r2SCAN meta-GGA run on BaPd2PtGa4 (space group R-3m) finished: electrons per atom (filled shells, Ga 4s) = 1.2, band centre from the Fermi level (filled shells, Ga 4s) = -6.49 eV, electrons per atom (filled shells, Ga 4p) = 2.2, band centre from the Fermi level (filled shells, Ga 4p) = -3.56 eV
r²SCAN+rVV10 run on PbO(100) (Pbcm)/CdSe(110) (F-43m) junction finished: work of separation = 0.24 J/m², shortest distance across = 3.65 Å, interface dipole = -0.26 eV
r2SCAN meta-GGA run on Pd2Au4Bi3 (space group C2/m) finished: mean Bader basin volume (Pd) = 18.5 Å³, mean Bader basin volume (Au) = 21.3 Å³, mean Bader basin volume (Bi) = 21.1 Å³
r²SCAN + spin-orbit coupling run on MnCo3 (space group Immm) finished: spin magnetisation = 2.31 T [experimental value: Co0.75Mn0.25 (alloy, Fm-3m): saturation moment per atom 0.5 μB (magnetisation)]